CoI₃ in R-3, pressure: 4.5 GPa / r2SCAN+rVV10 (remark: without LO-TO splitting) / highest zone-center phonon: 260 cm-1
BaAgScSeS₂ in Cmcm / r2SCAN (remark: without LO-TO splitting) / highest zone-center phonon: 304 cm-1
Na₂Pd(SeO₄)₂ in P-1 / r2SCAN (remark: without LO-TO splitting) / highest zone-center phonon: 935 cm-1
SrAl₂TiO₆ in C2/c / r2SCAN (remark: has imaginary modes; without LO-TO splitting) / highest zone-center phonon: 866 cm-1
ZnAg₃ in Pm-3m / PBEsol (remark: without LO-TO splitting) / highest zone-center phonon: 179 cm-1
BaBi₂ZrO₆ in R-3 / PBEsol (remark: without LO-TO splitting) / highest zone-center phonon: 625 cm-1
alpha-SnS, under uniaxial strain of -1.5% in the [010] direction / LDA (remark: doubtful: it relaxed to a cell whose proportions differ from the given one's by over 8%; without LO-TO splitting) / highest zone-center phonon: 272 cm-1
rocksalt NaBr in Fm-3m, shear strain of +3.38% between the [110] and [001] directions / PBEsol (remark: without LO-TO splitting) / highest zone-center phonon: 140 cm-1 [measured: NaBr (Fm-3m): highest zone-centre phonon = 135 cm⁻¹ (film, far-infrared transmission)]
YScC in P2/m, uniaxial ε_[010] = +2.4%, ε⊥ = 0 / HSE06 (remark: without LO-TO splitting) / highest zone-center phonon: 544 cm-1
HfZr₂N₄ in Cmcm / r2SCAN (remark: has imaginary modes; without LO-TO splitting) / highest zone-center phonon: 708 cm-1
Ge(SO₄)₂ in C2/c / r2SCAN+rVV10 (remark: without LO-TO splitting) / highest zone-center phonon: 1390 cm-1
Zn₃In₂O₆ in R3m, +3% biaxial strain parallel to (0001) / PET-OMAD-S (machine-learned potential) (remark: without LO-TO splitting) / highest zone-center phonon: 614 cm-1